Computed values

| formula | symmetry | system | method | result | experiment |
|---|---|---|---|---|---|
| GaMg5 | P-6m2, No. 187 | - | r2SCAN | energy above hull 64 meV/atom; cohesive energy 1.92 eV/atom; states at Fermi level 0.37 per eV per atom; unenhanced Sommerfeld coefficient 5.16 mJ/(mol K²); density 2.46 g/cm³ | - |
| Au3FeO6 | C2/m, No. 12 | - | r2SCAN+U | vibrational entropy (50 K) 19 J/(mol K); vibrational entropy (100 K) 63 J/(mol K); vibrational entropy (200 K) 146 J/(mol K); vibrational entropy (298 K) 214 J/(mol K); vibrational entropy (600 K) 363 J/(mol K); vibrational entropy (1000 K) 484 J/(mol K) | - |
| delafossite CoO2Pd | R-3m, No. 166 | under +2.4% shear between [11-20] and [0001] | PBEsol+DMFT | electronic heat capacity coefficient γ 1.408 mJ/(mol K²) | unstrained CoO2Pd (R-3m): Sommerfeld coefficient 1.28 mJ/(mol K²) |
| PtZnZr | Cmcm, No. 63 | - | r2SCAN | energy above hull 0.0 meV/atom; cohesive energy 5.19 eV/atom; states at Fermi level 0.53 per eV per atom; unenhanced Sommerfeld coefficient 3.78 mJ/(mol K²); density 11.2 g/cm³; formation energy with spin-orbit coupling -0.909 eV/atom | - |
| Se8SiV4 | F-43m, No. 216 | - | PBEsol+DMFT | electronic heat capacity coefficient γ 74.84 mJ/(mol K²) | - |
| IrMgO6Yb2 | R-3, No. 148 | - | r2SCAN | energy above hull 109 meV/atom; cohesive energy 5.51 eV/atom; states at Fermi level 0.44 per eV per atom; unenhanced Sommerfeld coefficient 10.4 mJ/(mol K²); density 9.44 g/cm³; formation energy with spin-orbit coupling -2.554 eV/atom | - |
| AuMo6Te6 | C2/m, No. 12 | - | r2SCAN+rVV10 | energy above hull 26 meV/atom; cohesive energy 4.43 eV/atom; states at Fermi level 0.32 per eV per atom; unenhanced Sommerfeld coefficient 9.6 mJ/(mol K²); density 7.81 g/cm³; formation energy with spin-orbit coupling -0.198 eV/atom | - |
| AlAuNb | P63/mmc, No. 194 | - | PBEsol+DMFT | electronic heat capacity coefficient γ 6.300 mJ/(mol K²) | - |